Simulation summary

β-TaBiO4 by r²SCAN+rVV10 => mean electron mass 1.36 m_e
MnK2Cl4F2 in C2/m, monoclinic by r²SCAN+U => electrons per atom (filled shells, F 2p) 5.6, band centre from the valence band top (filled shells, F 2p) -3.14 eV
Ti2SiC in P6_3/mmc, hexagonal by HSE06 => computed band gap 0.00 eV
WSe2 in P-6m2, at 4 GPa by evGW@r²SCAN => computed smallest direct gap 2.463 eV; vs experimental value: WSe2 (P63/mmc) at ambient pressure: smallest direct gap = 1.69 eV (0 K, reflectance of the A exciton)
forsterite (Mg2SiO4) in Pnma, Mg vacancy, site 4a at 0 0 0 by HSE06 => transition level above valence band (-1/-2) 1.81 eV, transition level below conduction band (-1/-2) 4.88 eV
NaCl-type LaP by r²SCAN+rVV10 => shear modulus 49 GPa, Young's modulus 121 GPa
SnAuSr2 in P4/mmm, tetragonal by r²SCAN => daylight through a 10 nm film 49 %, width of hyperbolic range 0.00 eV, mean interband ε2 from 800 to 2500 nm 27
Zn2MgBa3 in P4/mmm, tetragonal by r²SCAN => shear modulus 14.0 GPa, Young's modulus 34.2 GPa, Poisson ratio 0.22, density 4.31 g/cm³, hydrostatic bulk modulus 20.3 GPa, universal anisotropy index 0.40
Ti8ON4 in P-4m2, tetragonal by r²SCAN => rms displacement at 298 K (Ti, c) 0.060 Å, rms displacement at 298 K (Ti, perpendicular to c) 0.071 Å, rms displacement at 298 K (O, c) 0.062 Å, rms displacement at 298 K (O, perpendicular to c) 0.069 Å, rms displacement at 298 K (N, c) 0.062 Å, rms displacement at 298 K (N, perpendicular to c) 0.062 Å
Al3RuHf2 in R-3m, rhombohedral by r²SCAN => absorption of a small sphere in water (400 to 700 nm) 18 μm²/μm³, absorption of a small sphere in water (700 to 1350 nm) 5.0 μm²/μm³
Bi7Ta3O18 in P1 by r²SCAN => energy above hull 3 meV/atom, cohesive energy 5.27 eV/atom, density 9.28 g/cm³, formation energy with spin-orbit coupling -1.904 eV/atom; vs experimental value: Bi7Ta3O18 (phase not stated): density = 9.395 g/cm³ (from XRD lattice parameters)
face-centered cubic Au(110) grown on tetragonal InGaP2(100) [zincblende (110)] by r²SCAN+rVV10 => shortest distance across 2.35 Å, interface dipole 0.418 eV